{"formula": "GaIn3PAs3", "sg": "Amm2", "xc": "HSE06", "softest optical mode frequency at q = 0 (negative if unstable) [cm^-1]": 45.49}
{"formula": "V4Cr3", "sg": "R-3m", "xc": "r²SCAN", "avg. Bader charge (V) [e]": 0.31, "avg. Bader charge (Cr) [e]": -0.41}
{"formula": "nine-layer rhombohedral barium ruthenate", "case": "ε = +1.6% along [0001], all other strain components zero", "observed": "unstrained BaRuO3 (9-layer polytype, R-3m): highest zone-centre phonon 625 cm⁻¹ (single crystal, 300 K, Raman scattering)", "xc": "PBEsol", "remark": "without LO-TO splitting", "ω_max(Γ) [cm^-1]": 641}
{"formula": "GaS2", "sg": "P-1", "xc": "r²SCAN+rVV10", "vibrational Helmholtz free energy at 50 K [meV per atom]": 42, "vibrational Helmholtz free energy at 100 K [meV per atom]": 38, "vibrational Helmholtz free energy at 200 K [meV per atom]": 22, "vibrational Helmholtz free energy at 600 K [meV per atom]": -125, "vibrational Helmholtz free energy at 1000 K [meV per atom]": -343}
{"formula": "Zn2Pt3Y", "sg": "P6/mmm", "xc": "r²SCAN", "reflectivity for light of wavelength 450 nm [%]": 65, "reflectivity for light of wavelength 550 nm [%]": 57, "reflectivity for light of wavelength 633 nm [%]": 55, "reflectivity for light of wavelength 650 nm [%]": 56}
{"formula": "LiBrF2", "sg": "R-3m", "xc": "HSE06", "theoretical VBM–CBM gap [eV]": 2.46}
{"formula": "Ba2GaGeN", "sg": "P21/m", "case": "interstitial H, in the growth that favours it most", "xc": "r²SCAN+rVV10 with HSE06 band edges", "energy of formation for net charge 0 with the electron chemical potential at the VBM [eV]": 0.62, "energy of formation for net charge -1 with the electron chemical potential at the VBM [eV]": 1.05}
{"formula": "TaHf2Se6", "sg": "C2/m", "xc": "r²SCAN+rVV10", "per-atom electron population of the occupied Hf(5d) states": 2.8, "per-atom electron population of the occupied Ta(5d) states": 3.7, "per-atom electron population of the occupied Se(4p) states": 4.4, "normalized first moment of the occupied Se 4p projected density of states about EF [eV]": -3.49}
{"formula": "Mo5W2V", "sg": "I4/mmm", "xc": "r²SCAN", "Re(ε) at 633 nm": -2.4, "imaginary part of the dielectric function at 633 nm": 28}
{"formula": "ZrTi5Zn6", "sg": "Immm", "xc": "r²SCAN", "theoretical VBM–CBM gap [eV]": 0.00}
{"formula": "RuMnLaC2", "sg": "I-4m2", "xc": "r²SCAN", "local magnetic moment on La [μ_B]": -0.09, "local magnetic moment on Mn [μ_B]": 2.44, "local magnetic moment on Ru [μ_B]": 0.04, "local magnetic moment on C [μ_B]": -0.09}
{"formula": "InGaAl2N4", "sg": "R3m", "xc": "r²SCAN", "softest optical mode frequency at q = 0 (negative if unstable) [cm^-1]": 87.33, "ε∞ (isotropic average)": 5.333, "n∞ (orientational average)": 2.309}